Simulation summary

Within DFT-r2SCAN, orthorhombic sodium palladium oxide (Na<sub>2</sub>Pd<sub>3</sub>O<sub>4</sub>) (#71) is found to have a calculated bandgap of 0.58 eV. Within DFT-r2SCAN, rhombohedral K<sub>2</sub>O<sub>12</sub>Te<sub>3</sub>U (#166) is found to have a calculated bandgap of 0.00 eV. The (001) surface of monoclinic intermetallic Pt<sub>4</sub>Ag (#12) (17.9 Å film) was studied in DFT-PBEsol, where its calculated bandgap equals 0.00 eV. Within DFT-r2SCAN, orthorhombic tungsten oxide (WO<sub>3</sub>) (#62) is found to have a calculated bandgap of 1.70 eV. Experiment gives WO3 (P21/c) a band gap of 2.7 eV (n-type). Within DFT-HSE06, hexagonal WSi2 (P6222) (+1% uniaxial strain along [1-100]) is found to have a calculated bandgap of 0.43 eV. When WSi2 (hexagonal, P6222) is measured, the band gap is 0.4 eV (film, resistivity vs temperature). InAlSb2 (P-4m2) (+0.8% biaxial strain in the (001) plane) was studied in DD-RSH-CAM (remark: doubtful: the k-mesh, or the interpolation on it, may be too coarse), where its calculated bandgap equals 1.03 eV. Within MS-B86bl, tetragonal intermetallic TaPt (#129) (-1.5% biaxial strain in the (100) plane) is found to have a calculated bandgap of 0.00 eV. Experiment gives unstrained TaPt (phase not stated) a band gap of 0 eV (a metal, no gap). tetragonal vanadium tungsten carbide (VWC<sub>2</sub>) (#123) was studied in DFT-PBEsol, where its calculated bandgap equals 0.00 eV. monoclinic thallium manganese hafnium selenide (Tl<sub>2</sub>MnHf<sub>2</sub>Se<sub>6</sub>) (#12) was studied in DFT-HSE06, where its calculated bandgap equals 1.52 eV. Cr2MoVN4 (P-6m2) was studied in DFT-HSE06, where its calculated bandgap equals 0.00 eV. orthorhombic Br<sub>2</sub>Cs<sub>3</sub>F (#63) was studied in DFT-HSE06, where its calculated bandgap equals 5.06 eV. Ba2WO5 (Pnma) (+3% uniaxial strain along [001]) was studied in r2SCAN-L, where its calculated bandgap equals 2.99 eV. As measured, unstrained Ba2WO5 (Pnma) has a band gap of 3.9 eV (powder, UV-vis diffuse reflectance). Within DFT-HSE06, tetragonal lanthanum gold nitride (LaAuN) (#129) is found to have a calculated bandgap of 0.00 eV. tetragonal cesium potassium mercury selenide (CsKHgSe<sub>2</sub>) (#119) was studied in DFT-r2SCAN, where its calculated bandgap equals 0.49 eV. Within DFT-HSE06, orthorhombic potassium palladium oxide (K<sub>3</sub>PdO<sub>2</sub>) (#62) is found to have a calculated bandgap of 1.81 eV. trigonal Ge<sub>3</sub>Si (#156) was studied in DFT-HSE06, where its calculated bandgap equals 0.66 eV. orthorhombic P<sub>4</sub>SbSc<sub>5</sub> (#71) (on the lattice of Y5SbP4) was studied in HSE12s, where its calculated bandgap equals 0.00 eV. monoclinic Br<sub>4</sub>I<sub>2</sub>OsTl<sub>2</sub> (#12) was studied in DFT-HSE06, where its calculated bandgap equals 0.90 eV. Within DFT-HSE06, monoclinic titanium oxide (Ti<sub>2</sub>O<sub>3</sub>) (#8) is found to have a calculated bandgap of 1.74 eV. In experiments on Ti2O3 (corundum, R-3c), the band gap is 0.2 eV (optical conductivity). hexagonal intermetallic CoPd (#187) was studied in DFT-PBEsol, where its calculated bandgap equals 0.00 eV. Experimentally, Pd0.5Co0.5 (alloy) has a band gap of 0 eV (metallic, no gap). K2HfBr6 (Fm-3m) was studied in r2SCAN+rVV10, where its calculated bandgap equals 3.45 eV. triclinic C<sub>5</sub>H<sub>6</sub>N<sub>2</sub>O<sub>4</sub> (#2) (+2% biaxial strain in the (010) plane) was studied in HSE06+D3, where its calculated bandgap equals 4.96 eV. Within DFT-HSE06, triclinic C<sub>17</sub>H<sub>12</sub>MnNO<sub>4</sub> (#2) is found to have a calculated bandgap of 3.34 eV. Within DD-r2SCANH, orthorhombic NS<sub>3</sub>Sc<sub>3</sub> (#62) is found to have a calculated bandgap of 2.30 eV. Within DFT-HSE06, trigonal CaClPSr (#156) is found to have a calculated bandgap of 2.74 eV. hexagonal yttrium silver silicide (YAgSi) (#189) was studied in DFT-HSE06, where its calculated bandgap equals 0.00 eV. Within DFT-HSE06, FrCuThS3 (Cmcm) is found to have a calculated bandgap of 2.93 eV. Within TPSSh, monoclinic Cd<sub>2</sub>Hg<sub>2</sub>S<sub>2</sub>SeTe (#6) is found to have a calculated bandgap of 0.49 eV. Pb2MnPaS5 (Cmc21) was studied in DFT-r2SCAN, where its calculated bandgap equals 0.33 eV. rhombohedral scandium gallium telluride (ScGaTe<sub>2</sub>) (#166) was studied in DFT-HSE06, where its calculated bandgap equals 0.00 eV. hexagonal intermetallic La<sub>6</sub>AgIn<sub>2</sub> (#189) was studied in DFT-r2SCAN, where its calculated bandgap equals 0.00 eV. Within DFT-r2SCAN, CoGe (Pnma) is found to have a calculated bandgap of 0.00 eV. In the lab, CoGe (P213) shows a band gap of 0 eV (metallic, no gap).